How well do first-principles methods describe InS (Pnnm)?

Electron mass. Calculations give 0.39 m_e with r2SCAN, without spin-orbit coupling, over all directions, 0.407 m_e with mBEEF, 0.367 m_e with DFT (r2SCAN), 0.343 m_e with BLYP, 0.333 m_e with PBEsol+D3(BJ), 0.411 m_e with DFT (PBE), 0.236 m_e with DFT (PBEsol), 0.541 m_e with TASK, 0.508 m_e with GLLB-SC, 0.453 m_e with hybrid DFT (HSE06) and 0.314 m_e with r2SCAN+D4. Experiment gives 0.4 m_e (orthorhombic).

Heat capacity at 300 K. Calculations give 46.36 J/(K mol InS) with DFT (r2SCAN), 47 J/(K mol InS) with PET-OMAD-S (machine-learned potential) and 46.4 J/(K mol InS) with r2SCAN, quasi-harmonic to first order, at constant pressure. Measurements give 11.502 cal/(mol K) (heat capacity, 298 K).

Direct gap. Calculations give 1.48 eV with DFT (PBEsol), 2.49 eV with GW (G₀W₀@PBE), 2.42 eV with LAK, 3.15 eV with PBE0, 2.12 eV with DFT (r2SCAN), 1.68 eV with PBEsol+SOC, 1.70 eV with DFT (PBE), 1.77 eV with PBEsol+D3(BJ), 2.68 eV with GW (G₀W₀@r2SCAN), 1.58 eV with DFT (LDA), 1.66 eV with WC, 2.55 eV with hybrid DFT (HSE06), 2.49 eV with RS-DDH and 2.43 eV with mBJ. Measurements give 2.58 eV (smallest direct gap, orthorhombic, single crystal, 10 K, optical absorption).